Electron affinity
- zinc: no stable anion